DFT results

At the r2SCAN level, HZO (HfZrO4) [P-4m2] shows a V(300 K) of 11.35 A^3/atom, a crystal density (300 K) of 8.14 g/cc, a bulk modulus without zero-point or thermal effects of 188 GPa, a K(T = 0 K) of 182 GPa, a K(T = 300 K) of 176 GPa and a heat capacity at constant pressure (T = 300 K) of 116.4 J/(mol K).
According to r2SCAN, B3 beryllium selenide (BeSe) has a V(300 K) of 17.41 A^3/atom, a crystal density (300 K) of 4.20 g/cc, a bulk modulus without zero-point or thermal effects of 80 GPa, a K(T = 0 K) of 78 GPa, a K(T = 300 K) of 77 GPa and a heat capacity at constant pressure (T = 300 K) of 40.0 J/(mol K). Experiment gives BeSe (F-43m) a density of 4.315 g/cm³ (sphalerite) and a bulk modulus of 92.2 GPa (zinc blende (B3), powder, 300 K).
At the r2SCAN+U level, Mg2Mo3O8 (magnesium molybdenum oxide) [P63mc] shows a V(300 K) of 11.08 A^3/atom, a crystal density (300 K) of 5.36 g/cc, a bulk modulus without zero-point or thermal effects of 174 GPa, a K(T = 0 K) of 169 GPa, a K(T = 300 K) of 168 GPa and a heat capacity at constant pressure (T = 300 K) of 234 J/(mol K). Experimentally, it has a volume of 10.93 Å³/atom (293 K, diffraction).
At the r2SCAN+rVV10 level, In3GaSb4 (indium gallium antimonide) [P-43m] shows a V(300 K) of 33.24 A^3/atom, a crystal density (300 K) of 5.63 g/cc, a bulk modulus without zero-point or thermal effects of 48 GPa, a K(T = 0 K) of 47 GPa, a K(T = 300 K) of 47 GPa and a heat capacity at constant pressure (T = 300 K) of 193.6 J/(mol K).
According to r2SCAN, aluminum tetraoxycarbide (Al4CO4) [Cmc21] has a V(300 K) of 12.48 A^3/atom, a crystal density (300 K) of 2.72 g/cc, a bulk modulus without zero-point or thermal effects of 134 GPa, a K(T = 0 K) of 132 GPa, a K(T = 300 K) of 131 GPa and a heat capacity at constant pressure (T = 300 K) of 142.2 J/(mol K). Measurements on it find a volume of 12.46 Å³/atom (diffraction).
At the r2SCAN level, Hf3Ge2 (hafnium germanide) [P4/mbm] shows a V(300 K) of 18.90 A^3/atom, a crystal density (300 K) of 11.96 g/cc, a bulk modulus without zero-point or thermal effects of 142 GPa, a K(T = 0 K) of 140 GPa, a K(T = 300 K) of 138 GPa and a heat capacity at constant pressure (T = 300 K) of 122.5 J/(mol K).
According to r2SCAN, Pb2O3 [P21/c] has a V(300 K) of 15.77 A^3/atom, a crystal density (300 K) of 9.74 g/cc, a bulk modulus without zero-point or thermal effects of 77 GPa, a K(T = 0 K) of 75 GPa, a K(T = 300 K) of 74 GPa and a heat capacity at constant pressure (T = 300 K) of 108.0 J/(mol K). Experimentally, it has a volume of 15.28 Å³/atom (diffraction), a density of 10.05 g/cm³ (298 K) and a heat capacity of 104.9 J/(mol K) (298.15 K).
According to r2SCAN, GaNbO4 [C2/m] has a V(300 K) of 12.54 A^3/atom, a crystal density (300 K) of 5.00 g/cc, a bulk modulus without zero-point or thermal effects of 188 GPa, a K(T = 0 K) of 184 GPa, a K(T = 300 K) of 182 GPa and a heat capacity at constant pressure (T = 300 K) of 112.2 J/(mol K). Experiment gives GaNbO4 (C2) a volume of 12.59 Å³/atom (diffraction).
According to r2SCAN, S1 Sc2 Se2 [C2/m] has a V(300 K) of 23.46 A^3/atom, a crystal density (300 K) of 3.96 g/cc, a bulk modulus without zero-point or thermal effects of 55 GPa, a K(T = 0 K) of 54 GPa, a K(T = 300 K) of 52 GPa and a heat capacity at constant pressure (T = 300 K) of 117.5 J/(mol K).
According to r2SCAN, CoNb3S6 (cobalt niobium sulfide) [P6322] has a V(300 K) of 17.65 A^3/atom, a crystal density (300 K) of 4.99 g/cc, a bulk modulus without zero-point or thermal effects of 82 GPa, a K(T = 0 K) of 80 GPa, a K(T = 300 K) of 79 GPa and a heat capacity at constant pressure (T = 300 K) of 222 J/(mol K). Experiment gives it a density of 5.14 g/cm³ (X-ray).
At the r2SCAN level, K2NiF4-type strontium orthotitanate (Sr2TiO4) shows a V(300 K) of 13.78 A^3/atom, a crystal density (300 K) of 4.94 g/cc, a bulk modulus without zero-point or thermal effects of 139 GPa, a K(T = 0 K) of 135 GPa, a K(T = 300 K) of 131 GPa and a heat capacity at constant pressure (T = 300 K) of 146.3 J/(mol K). Measurements on Sr2TiO4 (I4/mmm) find a volume of 13.58 Å³/atom (diffraction), a density of 4.7 g/cm³ and a heat capacity of 34.34 cal/(mol K) (298 K).
At the r2SCAN level, BaY2PdO5 [P4/mbm] shows a V(300 K) of 14.06 A^3/atom, a crystal density (300 K) of 6.58 g/cc, a bulk modulus without zero-point or thermal effects of 146 GPa, a K(T = 0 K) of 142 GPa, a K(T = 300 K) of 139 GPa and a heat capacity at constant pressure (T = 300 K) of 191.7 J/(mol K). In the lab, it shows a volume of 13.78 Å³/atom (diffraction).
At the r2SCAN level, AgCuCdSiS4 [I-4] shows a V(300 K) of 20.77 A^3/atom, a crystal density (300 K) of 4.40 g/cc, a bulk modulus without zero-point or thermal effects of 72 GPa, a K(T = 0 K) of 71 GPa, a K(T = 300 K) of 70 GPa and a heat capacity at constant pressure (T = 300 K) of 179.2 J/(mol K).
At the r2SCAN level, AlB2-type manganese diboride (MnB2) shows a V(300 K) of 7.99 A^3/atom, a crystal density (300 K) of 5.30 g/cc, a bulk modulus without zero-point or thermal effects of 184 GPa, a K(T = 0 K) of 177 GPa, a K(T = 300 K) of 174 GPa and a heat capacity at constant pressure (T = 300 K) of 48.9 J/(mol K). In experiments on MnB2 (P6/mmm), the volume is 7.93 Å³/atom (diffraction), the density is 5.3 g/cm³, the bulk modulus is 169.9 GPa (powder, X-ray diffraction in a diamond anvil cell) and the heat capacity is 53.6 J/(mol K) (hexagonal, 298.15 K).
According to r2SCAN+U, TiTaO4 [I41md] has a V(300 K) of 11.50 A^3/atom, a crystal density (300 K) of 7.05 g/cc, a bulk modulus without zero-point or thermal effects of 225 GPa, a K(T = 0 K) of 221 GPa, a K(T = 300 K) of 220 GPa and a heat capacity at constant pressure (T = 300 K) of 114.0 J/(mol K).
At the r2SCAN level, MgHgS2 [P3m1] shows a V(300 K) of 24.49 A^3/atom, a crystal density (300 K) of 4.90 g/cc, a bulk modulus without zero-point or thermal effects of 59 GPa, a K(T = 0 K) of 58 GPa, a K(T = 300 K) of 57 GPa and a heat capacity at constant pressure (T = 300 K) of 91.2 J/(mol K).
At the r2SCAN level, rhombohedral Ca3SiO5 [R3m] shows a V(300 K) of 13.79 A^3/atom, a crystal density (300 K) of 3.05 g/cc, a bulk modulus without zero-point or thermal effects of 108 GPa, a K(T = 0 K) of 104 GPa, a K(T = 300 K) of 103 GPa and a heat capacity at constant pressure (T = 300 K) of 171.0 J/(mol K). Experiment gives it a volume of 13.10 Å³/atom (diffraction), a density of 3.02 g/cm³ (hatrurite, X-ray density) and a heat capacity of 41.01 cal/(mol K) (hatrurite, 298 K).
At the r2SCAN+U level, VO [Pmmn] shows a V(300 K) of 10.14 A^3/atom, a crystal density (300 K) of 5.48 g/cc, a bulk modulus without zero-point or thermal effects of 178 GPa, a K(T = 0 K) of 173 GPa, a K(T = 300 K) of 170 GPa and a heat capacity at constant pressure (T = 300 K) of 39.8 J/(mol K). In the lab, VO (Fm-3m) shows a volume of 8.57 Å³/atom (diffraction) and a heat capacity of 45.4 J/(mol K) (298 K). In the lab, VO (cubic, defect NaCl type, Fm-3m) shows a density of 5.76 g/cm³.
At the r2SCAN+U level, spinel manganese gallate (MnGa2O4) shows a V(300 K) of 10.90 A^3/atom, a crystal density (300 K) of 5.62 g/cc, a bulk modulus without zero-point or thermal effects of 187 GPa, a K(T = 0 K) of 181 GPa, a K(T = 300 K) of 179 GPa and a heat capacity at constant pressure (T = 300 K) of 135.1 J/(mol K).
At the r2SCAN level, tetragonal Mn3Ge [I4/mmm] shows a V(300 K) of 13.12 A^3/atom, a crystal density (300 K) of 7.52 g/cc, a bulk modulus without zero-point or thermal effects of 105 GPa, a heat capacity at constant pressure (T = 300 K) of 98.0 J/(mol K), a gravimetric heat capacity (T = 300 K) of 0.412 J/g·K and an electronic heat capacity of 1.6 J/(mol K). When Mn3Ge (hexagonal kagome, antiferromagnetic, P63/mmc) is measured, the bulk modulus is 65.9 GPa (single crystal, 300 K, resonant ultrasound spectroscopy).
According to r2SCAN, Ga [Cmce] has a V(300 K) of 19.54 A^3/atom, a crystal density (300 K) of 5.93 g/cc, a bulk modulus without zero-point or thermal effects of 63 GPa, a K(T = 0 K) of 62 GPa, a K(T = 300 K) of 58 GPa and a heat capacity at constant pressure (T = 300 K) of 24.8 J/(mol K). Experiment gives it a volume of 19.47 Å³/atom (diffraction), a density of 5.91 g/cm³ (face-centred orthorhombic, 293 K), a bulk modulus of 56.9 GPa (α) and a heat capacity of 26.1 J/(mol K) (298 K).
According to r2SCAN, NbMnSi [P-62m] has a V(300 K) of 14.49 A^3/atom, a crystal density (300 K) of 6.72 g/cc, a bulk modulus without zero-point or thermal effects of 157 GPa, a K(T = 0 K) of 154 GPa, a K(T = 300 K) of 152 GPa and a heat capacity at constant pressure (T = 300 K) of 67.5 J/(mol K). When it is measured, the volume is 14.07 Å³/atom (diffraction).
At the r2SCAN level, ZrGe2 [Cmcm] shows a V(300 K) of 18.44 A^3/atom, a crystal density (300 K) of 7.10 g/cc, a bulk modulus without zero-point or thermal effects of 115 GPa, a K(T = 0 K) of 114 GPa, a K(T = 300 K) of 111 GPa and a heat capacity at constant pressure (T = 300 K) of 72.3 J/(mol K). When it is measured, the volume is 17.78 Å³/atom (diffraction).
According to r2SCAN+U, nickel orthosilicate (Ni2SiO4) [Fd-3m] has a V(300 K) of 9.44 A^3/atom, a crystal density (300 K) of 5.26 g/cc, a bulk modulus without zero-point or thermal effects of 225 GPa, a K(T = 0 K) of 218 GPa, a K(T = 300 K) of 216 GPa and a heat capacity at constant pressure (T = 300 K) of 122.5 J/(mol K). In experiments on it, the volume is 9.30 Å³/atom (293 K, diffraction), the density is 5.35 g/cm³ (spinel), the bulk modulus is 233 GPa (single crystal, single-crystal X-ray compression) and the heat capacity is 120.8 J/(mol K) (298.15 K, evaluated compilation).
At the r2SCAN+U level, Mn3(BO3)2 [Pnnm] shows a V(300 K) of 10.60 A^3/atom, a crystal density (300 K) of 4.02 g/cc, a bulk modulus without zero-point or thermal effects of 132 GPa, a K(T = 0 K) of 128 GPa, a K(T = 300 K) of 125 GPa and a heat capacity at constant pressure (T = 300 K) of 189 J/(mol K). Experiment gives Mn3(BO3)2 (Pnnm) a volume of 10.44 Å³/atom (diffraction) and a density of 3.98 g/cm³ (jimboite).
At the r2SCAN level, HfCuSiAs [P4/nmm] shows a V(300 K) of 16.04 A^3/atom, a crystal density (300 K) of 8.93 g/cc, a bulk modulus without zero-point or thermal effects of 134 GPa, a K(T = 0 K) of 132 GPa, a K(T = 300 K) of 129 GPa and a heat capacity at constant pressure (T = 300 K) of 94.8 J/(mol K).
According to r2SCAN, magnesium indium sulfide (MgIn2S4) [Fd-3m] has a V(300 K) of 22.72 A^3/atom, a crystal density (300 K) of 3.99 g/cc, a bulk modulus without zero-point or thermal effects of 72 GPa, a K(T = 0 K) of 71 GPa, a K(T = 300 K) of 70 GPa and a heat capacity at constant pressure (T = 300 K) of 160.3 J/(mol K). Measurements on it find a volume of 21.80 Å³/atom (diffraction) and a density of 4.132 g/cm³ (spinel, X-ray density).
According to r2SCAN, chalcopyrite silver aluminum sulfide (AgAlS2) has a V(300 K) of 21.42 A^3/atom, a crystal density (300 K) of 3.86 g/cc, a bulk modulus without zero-point or thermal effects of 70 GPa, a K(T = 0 K) of 69 GPa, a K(T = 300 K) of 68 GPa and a heat capacity at constant pressure (T = 300 K) of 88.0 J/(mol K). As measured, it has a volume of 20.80 Å³/atom (diffraction) and a density of 3.94 g/cm³ (chalcopyrite).
At the r2SCAN level, Al2 As1 Cu1 Se2 [I-4m2] shows a V(300 K) of 22.22 A^3/atom, a crystal density (300 K) of 4.36 g/cc, a bulk modulus without zero-point or thermal effects of 73 GPa, a K(T = 0 K) of 72 GPa, a K(T = 300 K) of 71 GPa and a heat capacity at constant pressure (T = 300 K) of 136.8 J/(mol K).
According to r2SCAN+rVV10, chalcopyrite silver gallium telluride (AgGaTe2) has a V(300 K) of 30.37 A^3/atom, a crystal density (300 K) of 5.92 g/cc, a bulk modulus without zero-point or thermal effects of 49 GPa, a K(T = 0 K) of 49 GPa, a K(T = 300 K) of 48 GPa and a heat capacity at constant pressure (T = 300 K) of 97.2 J/(mol K). Measurements on AgGaTe2 (I-42d) find a volume of 29.51 Å³/atom (diffraction), a density of 6.05 g/cm³ (chalcopyrite, X-ray) and a bulk modulus of 41.2 GPa (by x-ray diffraction under pressure, on a powder).
At the r2SCAN level, HoNiC2 (holmium nickel carbide) [Amm2] shows a V(300 K) of 11.98 A^3/atom, a crystal density (300 K) of 8.58 g/cc, a bulk modulus without zero-point or thermal effects of 164 GPa, a K(T = 0 K) of 160 GPa, a K(T = 300 K) of 157 GPa and a heat capacity at constant pressure (T = 300 K) of 76.8 J/(mol K). In experiments on it, the volume is 11.90 Å³/atom (diffraction).
At the r2SCAN level, Li2TaNbO6 (lithium tantalum niobium oxide) [R3] shows a V(300 K) of 10.72 A^3/atom, a crystal density (300 K) of 5.95 g/cc, a bulk modulus without zero-point or thermal effects of 124 GPa, a K(T = 0 K) of 118 GPa, a K(T = 300 K) of 115 GPa and a heat capacity at constant pressure (T = 300 K) of 193 J/(mol K).